Simulation summary

Hf0.37Zr0.63Se2 (P-3m1, trigonal), random solid solution by HSE06 hybrid DFT => calculated fundamental gap including spin–orbit effects 0.86 eV, calculated min. direct E_g (sampled k-points) 1.93 eV, calculated E_g bowing factor 0.08 eV
Pt5Zn3 (Cmmm, orthorhombic) by r2SCAN meta-GGA => calculated fundamental gap including spin–orbit effects 0.00 eV
Mg2Pd6Pt (P42/mnm, tetragonal) by r2SCAN meta-GGA => calculated fundamental gap including spin–orbit effects 0.00 eV
Sb4Se3 (R-3m, rhombohedral) by r²SCAN+rVV10 => calculated fundamental gap including spin–orbit effects 0.00 eV
As16Te3 (R-3m, rhombohedral) by HSE06 hybrid DFT => calculated fundamental gap including spin–orbit effects 0.00 eV
Rb4La4Ta7TcO28 (Cm, monoclinic) by r²SCANh => calculated fundamental gap including spin–orbit effects 1.66 eV, ρ 6.74 g/cm^3, signed distance to the hull of all other phases (positive above) 21 meV/atom
Ag2BiO3 (Pnna, orthorhombic) by HSE06 hybrid DFT => calculated fundamental gap including spin–orbit effects 0.00 eV; vs experimental value: Ag2BiO3 (Pnn2): optical gap = 1.25 eV (roughly, at an unstated temperature, by spectroscopic ellipsometry, on a polycrystal)
TbAgSn (P63mc) by r2SCAN meta-GGA (remark: 4f levels left out) => calculated fundamental gap including spin–orbit effects 0.00 eV
Hg4Te3S (R3m) by HSE06 hybrid DFT => calculated fundamental gap including spin–orbit effects 0.00 eV
BaSnGe (P63/mmc, hexagonal) by HSE06 hybrid DFT => calculated fundamental gap including spin–orbit effects 0.00 eV
MgTe0.896Se0.104 (P63mc, hexagonal), random solid solution by HSE06 hybrid DFT => calculated fundamental gap including spin–orbit effects 3.01 eV, calculated E_g bowing factor 1.64 eV
YbPt (Pnma) by r2SCAN meta-GGA => calculated fundamental gap including spin–orbit effects 0.00 eV
Sr12Au6In (Im-3, cubic) by r2SCAN meta-GGA => calculated fundamental gap including spin–orbit effects 0.00 eV
Au2InBi (R-3m) by HSE06 hybrid DFT => calculated fundamental gap including spin–orbit effects 0.00 eV
SnIrS4 (C2/m, monoclinic) by r²SCAN+rVV10 => calculated fundamental gap including spin–orbit effects 0.00 eV
Sc3Ir4Zn (P4/mmm) by r2SCAN meta-GGA => calculated fundamental gap including spin–orbit effects 0.00 eV
La6InSb2Te3 (C2/m, monoclinic) by r²SCAN+rVV10 => calculated fundamental gap including spin–orbit effects 0.00 eV
Tl2AgSn3S8 (R3m, rhombohedral) by r²SCAN+rVV10 => calculated fundamental gap including spin–orbit effects 0.00 eV
ThCr2Si2-type SrPd2Sb2 by HSE06 hybrid DFT => calculated fundamental gap including spin–orbit effects 0.00 eV; vs experimental value: band gap = 0 eV (a metal, no gap)
VNiPt2 (P4/mmm, tetragonal) by r2SCAN meta-GGA => calculated fundamental gap including spin–orbit effects 0.00 eV
LaRh2SnAs (P4/nmm) by HSE06 hybrid DFT => calculated fundamental gap including spin–orbit effects 0.00 eV
Ca2Ir3Sn5 (Cmc21, orthorhombic) by r2SCAN meta-GGA => calculated fundamental gap including spin–orbit effects 0.00 eV